Calculated properties

Formula & Space group & Functional & Remark & Heat of formation [eV/atom] & experiment \\
\hline
Na$_6$Te$_5$ & R$\bar{3}$m, No. 166 & r2SCAN & - & -0.90 & - \\
LaMoN$_3$ & R3c, No. 161 & r²SCANh & - & -1.08 & - \\
TaWMoN$_3$ & P3m1, No. 156 & optB86b-vdW & - & -0.71 & - \\
Th$_2$RuSi$_3$ & Imm2, No. 44 & r²SCAN+rVV10 & - & -0.81 & - \\
Ti$_4$Nb$_3$Sn & P4/mmm, No. 123 & PBE & - & -0.11 & - \\
NaAsCO & R3m, No. 160 & PBEsol & - & -0.34 & - \\
Cu$_3$Au & Fm$\bar{3}$m, No. 225 & PBEsol & - & 0.01 & Cu3Au (Pm-3m): formation enthalpy = -29 kJ/mol (320 K) \\
lanthanum mononitride & Fm$\bar{3}$m, No. 225 & r²SCAN+rVV10 & - & -1.58 & LaN (NaCl type, Fm-3m): formation enthalpy = -72 kcal/mol \\
BaIrF & R-3m & r²SCAN+rVV10 & - & -2.10 & - \\
A15 triniobium aluminide & - & r2SCAN & - & -0.22 & formation enthalpy = -77 kJ/mol (powder, 298 K, Knudsen effusion vapour pressure) \\
Ca2AlNbO6 & R-3 & PBEsol & - & -3.08 & - \\
CsAuO$_2$ & Pnma, No. 62 & r²SCAN+rVV10 & - & -0.90 & - \\
RhPtCuAl$_3$ & P4mm, No. 99 & PET-OMat-S (machine-learned potential) & - & -0.75 & - \\
gallium(II) oxide & P6$_3$/mmc, No. 194 & HSE06 & - & -1.51 & - \\
ZnInGaSe4 & I-4 & r2SCAN & - & -0.76 & - \\
KOCN & R3m & LDA & - & -1.11 & - \\
RaTiO$_3$ & R$\bar{3}$, No. 148 & r²SCANh & - & -3.20 & - \\
ordered K$_{1.5}$Na$_{0.5}$TeO$_3$ & P$\bar{3}$, No. 147 & PBEsol & - & -1.54 & - \\
Rh2PtIn & I4/mmm & r2SCAN & - & -0.26 & - \\
MnFePt$_6$ & P4/mmm, No. 123 & PBEsol & doubtful: it includes the strain energy of another functional's geometry & -0.25 & - \\
TaWVRu & F$\bar{4}$3m, No. 216 & PBEsol & - & -0.13 & - \\
LaMn2PdO6 & Immm & r2SCAN & - & -2.20 & - \\
Ta$_4$Mo$_7$B$_8$ & Immm, No. 71 & PBE & - & -0.56 & - \\
CuAg$_2$Sn & Fm$\bar{3}$m, No. 225 & PET-MAD-S 1.6 (machine-learned potential) & - & 0.16 & - \\